Computed values

r2SCAN+rVV10 predicts that Sr2PdIn [R3m] has a layer thickness between outermost nuclei of 3.90 Å, a layer strain when freed of 0.8 %, a layer spacing in the crystal of 7.80 Å and a shortest contact between layers of 4.59 Å.
When CuInSe4Zn2 (sphalerite, cation-disordered, F-43m) is measured, the Debye temperature is 259 K (ceramic, calorimetric, heat capacity). r2SCAN predicts that CuInSe4Zn2 [I-42m, no. 121] has a bulk over shear modulus of 2.38, a longitudinal sound speed of 4.24 km/s, a transverse sound speed of 2.20 km/s, a mean sound speed of 2.46 km/s, a Debye temperature of 256 K and a minimum lattice thermal conductivity of 0.58 W/(m K).
r2SCAN predicts that zircon O4TbV has a highest polar longitudinal frequency of 968 cm-1.
r2SCAN predicts that Ca2YBiO6 [R3] (at 600 K) has a frequency below which heat is carried (50%) of 57 cm-1 and a frequency below which heat is carried (90%) of 148 cm-1.
r2SCAN gives Sc4RhAg [F-43m] a permittivity at 633 nm (ε1) of 1.1 and a permittivity at 633 nm (ε2) of 26.
WC predicts that a neutral Ga monovacancy (V_Ga) (site 5 of 6) in Ga6P5Sb [P3m1, no. 156] (48-site supercell) (remark: doubtful: the moment doesn't fit the electron count, so bands are partly filled on this k-mesh) has a net spin moment of the cell of 0.535 μB and a largest spin moment on one atom of 0.037 μB.
Experiment gives MnO3Sr (Pm-3m) an electronic permittivity of 7.6 (cubic perovskite, ceramic, 300 K, infrared reflectivity above the phonon frequencies). r2SCAN+U shifted to the HSE06 gap gives MnO3Sr [Pm-3m, no. 221] a refractive index at long wavelengths of 2.63, an electronic permittivity of 6.93, a refractive index at 589 nm of 3.13, an onset of direct absorption at 1 per μm of 2.35 eV, a calculated onset above band gap of 0.45 eV and an onset of direct absorption at 10 per μm of 2.40 eV.
r2SCAN shifted to the HSE06 gap predicts that F3Rb2Tl [C2/m, no. 12] has a refractive index at long wavelengths of 1.64, an electronic permittivity of 2.68, a refractive index at 589 nm of 1.66, a birefringence at long wavelengths of 0.009, a birefringence at 589 nm of 0.012 and a Abbe number of 33.
r2SCAN+rVV10 shifted to the HSE06 gap gives C26H20N2O8 [P-1, no. 2] a refractive index at long wavelengths of 1.81, an electronic permittivity of 3.28, a refractive index at 589 nm of 1.87, a birefringence at long wavelengths of 0.522, a birefringence at 589 nm of 0.596 and a Abbe number of 18.
r2SCAN+rVV10 predicts that C5H7AgO2 [P21/c, no. 14] has an electrons per atom (filled shells, Ag 4d) of 9.8, a band centre from the valence band top (filled shells, Ag 4d) of -2.17 eV, an electrons per atom (filled shells, H 1s) of 0.6, a band centre from the valence band top (filled shells, H 1s) of -5.41 eV, an electrons per atom (filled shells, C 2p) of 2.7 and a band centre from the valence band top (filled shells, C 2p) of -5.37 eV.
HSE06 with r2SCAN's spin-orbit shift gives PtSe2/MgPSe3 bilayer a calculated lower sheet's gap of 3.04 eV and a calculated upper sheet's gap of 1.74 eV.
r2SCAN+rVV10 gives AtGdPo [Pmmn, no. 59] an energy above hull of 5 meV/atom, a density of 7.73 g/cm³ and a formation energy with spin-orbit coupling of -1.185 eV/atom.
r2SCAN+SOC predicts that Cs4Ge3Br10 [I4/mmm] has a valence spin splitting of 0.00 meV, a valence spin splitting coefficient α of 0.00 eV Å, a conduction spin splitting of 0.00 meV and a conduction spin splitting coefficient α of 0.00 eV Å.
HSE03 predicts that a (010) surface slab of Ag2In5Sr (~12 Å thick, indexed on the ordered crystal's axes, outermost In replaced by Ga) has a density of states within about 0.2 eV of the Fermi level of 0.353 states/eV per atom.
r2SCAN+rVV10 predicts that a film of Si3Ge(112) [diamond structure (110)] on InSb(110) has a work of separation of 1.33 J/m², a shortest distance across of 2.56 Å and an interface dipole of 0.637 eV.
r2SCAN predicts that Rh substituting for Co in ZrIrCo4 [F-43m] (1 in 16) (remark: doubtful: it includes the strain energy of another functional's geometry) has a substitution energy of 0.04 eV.
PET-OMat-S (machine-learned potential) predicts that HfTiIr2Co2Ga2 [P-4m2] has a volume of 14.4 Å³/atom.
r2SCAN+U+rVV10 predicts that C18H30Ni2O24Zn [C2, no. 5] has a magnetisation of 0.071 T.
r2SCAN predicts that MgO4SnZn [Imma, no. 74] has a rms displacement at 298 K (Sn, a) of 0.065 Å, a rms displacement at 298 K (Sn, b) of 0.052 Å, a rms displacement at 298 K (Sn, c) of 0.058 Å, a rms displacement at 298 K (O, a) of 0.072 Å, a rms displacement at 298 K (O, b) of 0.068 Å and a rms displacement at 298 K (O, c) of 0.070 Å.
r2SCAN+U and HSE06 predicts that CuMnO6Sb [P42nm, no. 102] has a strongest infrared line of 514 cm-1, a strongest infrared line's intensity of 2581 km/mol, a total infrared intensity of 9041 km/mol and a highest polar longitudinal frequency of 767 cm-1.
r2SCAN+rVV10 predicts that a film of Si(111) on CrGeTe3(0001) has a shortest distance across of 2.65 Å.
r2SCAN with HSE06 band edges predicts that an O monovacancy (V_O) in Ba3Nb2O18P4 [P-1, no. 2] (Wyckoff 2i, x = 0.05, y = 0.19, z = 0.22, growth conditions giving the defect its lowest formation energy) (remark: further charges may be stable) has a formation energy with Fermi level in mid gap of -0.34 eV.
r2SCAN predicts that La4P3O4 [Amm2] (remark: metallic, and in good metals electrons carry most of the heat) has a bulk over shear modulus of 1.91, a longitudinal sound speed of 4.84 km/s, a transverse sound speed of 2.69 km/s, a mean sound speed of 3.00 km/s, a Debye temperature of 325 K and a minimum lattice thermal conductivity of 0.76 W/(m K).
HSE06 gives B12H12Ho [C2/c, no. 15] (remark: 4f levels left out) a calculated least direct gap of 1.60 eV.
PBEsol gives CaPd2Zn2 [I4/mmm, no. 139] a lowest optical phonon at the zone centre (negative if imaginary) of 74.87 cm⁻¹, a resistivity from phonons at 300 K (in the basal plane) of 8.706 μΩ cm, a resistivity from phonons at 300 K (along c) of 14.22 μΩ cm, an electron-phonon coupling constant λ of 0.254 and an electrons' mean free path at 300 K of 14.66 nm.
N12 predicts that Au2B2CU [I4/mmm, no. 139] has a density of states within about 0.4 eV of the Fermi level of 0.977 states/eV per atom and a largest spin moment on one atom of 2.284 μB.
HSE06 predicts that ordered MgS0.8Te0.2 [I-4m2, no. 119] (+2.25% biaxial strain parallel to (001), zero out-of-plane strain) (remark: without LO-TO splitting) has a highest zone-center phonon frequency of 370 cm-1.
Experimentally, FeO3Sr (Pm-3m) has a band gap of 0.0 eV (film, ellipsometry). HSE06 gives cubic perovskite FeO3Sr [Pm-3m, no. 221] (+3% biaxial strain parallel to (110), zero out-of-plane strain) a calculated band gap of 0.00 eV.
r2SCAN0 predicts that P2Rb2Si [Ibam, no. 72] has a calculated band gap of 2.83 eV.
RPA@PBEsol predicts that CrRh [Pm-3m] (remark: doubtful: it includes the strain energy of another functional's geometry) has a formation energy of 0.00 eV/atom.
r2SCAN predicts that NNbZn [Pm, no. 6] has a net magnetic moment of 0.00 μB/atom.
r2SCAN gives CeLiSi2 [Pnma, no. 62] a formation energy of -0.63 eV/atom.